Calculated properties

Na2CaThF8 (I-4m2, No. 119) by hybrid DFT (HSE06) -> calculated bandgap 9.15 eV
kesterite-type Cu2ZnGeSe4, geometry: r2SCAN by DD-RSH-CAM with spin-orbit coupling -> calculated bandgap 1.34 eV; vs measured: band gap 1.38 eV (powder, diffuse reflectance)
SnSeO (P31), -1% biaxial strain in the (0001) plane by hybrid DFT (HSE06) -> calculated bandgap 2.10 eV
KCa2LaF8 (P4/mmm, No. 123) by hybrid DFT (HSE06) -> calculated bandgap 8.90 eV